First-principles data

Calculations on tetragonal Ca2Cu3AuGe4 in P-4m2, no. 115 with r2SCAN yield a C11 of 123 GPa, a C12 of 52.8 GPa, a C13 of 75.7 GPa, a C33 of 139 GPa, a C44 of 27.3 GPa and a C66 of 30.2 GPa.
With r2SCAN, we obtain for monoclinic SrCuN in C2/c, no. 15 a heat of formation of -0.55 eV per atom.
With r2SCAN, we obtain for orthorhombic La5Cu6 in Cmmm, no. 65 a shear elastic modulus of 11.2 GPa, a tensile modulus of 31.3 GPa, a Poisson ratio of 0.40, a ρ_calc of 6.79 g/cc, a bulk modulus −V(∂P/∂V) of 49.7 GPa and a Ranganathan–Ostoja-Starzewski anisotropy index of 0.79.
Calculations on hexagonal CdSe in P63/mmc, no. 194 (initial structure: NiAs type) with rev-vdW-DF2 yield a C33 of 109.9 GPa, a C44 of 6.26 GPa, a ν_VRH of 0.412, a polycrystalline longitudinal sound velocity of 3.455 km/s, a shear sound speed (polycrystalline) of 1.334 km/s and a Debye temperature derived from elastic moduli of 157.4 K. As measured, CdSe (P63mc) has a Poisson's ratio of 0.38 (polycrystal, 295 K, from pulse-echo speeds of sound), a longitudinal speed of sound of 3.63 km/s and a Debye temperature of 181 K. As measured, CdSe (hexagonal, class 6mm, P63mc) has a transverse speed of sound of 1540 m/s (piezoelectrically stiffened shear mode v4D).
With r2SCAN+rVV10, we obtain for monoclinic C8H22I6N2Pb in P21/c, no. 14 an effective mass of electrons in the layer plane of 0.32 m_e, a m*_DOS (electrons) of 0.79 m_e, an effective density of states for electrons at room temperature of 1.8e+19 cm^-3, a CB1–CB2 separation of 0.32 eV, a hole effective mass m_h* of 0.74 m_e and an in-plane hole mass of 0.49 m_e.
Calculations on beryllium replacing boron in stillwellite-type BaBPO5 with r2SCAN with HSE06 band edges (remark: further charges may be stable) yield a (0/-) thermodynamic transition level above the valence band edge of 1.74 eV and a (0/-) thermodynamic transition level below the conduction band edge of 5.79 eV.
With PBE0, we obtain for a defect pair of aluminum replacing hafnium and magnesium replacing hafnium in HfZrO4 in Pc, no. 7 (compositionally ordered alloy) (remark: the host may rearrange around Al_Hf–Mg_Hf(-1)) a (-/3-) thermodynamic transition level above the valence band edge of 2.19 eV.
Calculations on Ni4CuSn in C2/m with r2SCAN yield a bulk elastic modulus of 187 GPa.
With r2SCAN+U, we obtain for the P 2p3/2 level in triclinic MgCrV(PO4)2F2 in P-1, no. 2 a binding energy below the valence band edge of 134.15 eV.
With r2SCAN+rVV10, we obtain for amorphous C88H12 at 3.004 g/cm³ (remark: a learned potential made the glass) a tensile modulus of 668.191 GPa, a mean coordination of 3.706, an avg. bond length of 1.513 Å, a formation energy per atom of 0.512 eV per atom and a calculated pressure of 16.136 GPa.
With PBEsol on HSE06 bands+SOC, we obtain for p-type transport in chalcopyrite MgGeAs2 a conductivity effective mass along a at room temperature of 0.50 m_e and a conductivity effective mass along the c axis at room temperature of 0.24 m_e.
With r2SCAN+rVV10, we obtain for tetragonal Tl4As in P4/nbm, no. 125 a ρ × λ (worst axis) of 35.0 ×10⁻¹⁶ Ω m².
Calculations on Fe3As2O8 in P-1 with r2SCAN yield a heat of formation of -1.36 eV per atom.
Calculations on carbon replacing phosphorus in monoclinic BeSiAsP in Cc, no. 9 (under the most favorable growth conditions for the defect) with r2SCAN with HSE06 band edges yield a defect formation energy at the valence band maximum (q = 0) of 2.35 eV and a defect formation energy at the valence band maximum (q = -1) of 2.39 eV.
Calculations on tetragonal Ca2AgSn8 in P4/mmm, no. 123 with r2SCAN yield a bare Drude plasma energy of 5.44 eV, a minimum Drude plasma frequency over polarization directions of 4.98 eV, a ħω of the lowest plasmon of 12.98 eV, a plasmonic quality factor −ε_1/ε_2 at 633 nm of 1.4, an opaque-surface solar absorptance α_sol of 19 % and a luminous transmittance T_lum for a 10 nm thin film of 20 %.
With r2SCAN, we obtain for monoclinic Cr2Pd4Au3 in C2/m, no. 12 a heat of formation of -0.17 eV per atom.